Compound	Space group	Method	Volume per atom [Å³/atom]	lab value
CsCu₃S₂	P-3m1	HSE06	28.9	-
Cu3(TeO3)2Br2	C2/m	r2SCAN+rVV10	17.3	volume 17.61 Å³/atom (diffraction)
SnSi₅	I-4m2	PBEsol	22.1	-
CsRu₄As₃	P4/mmm	r2SCAN+rVV10	20.7	-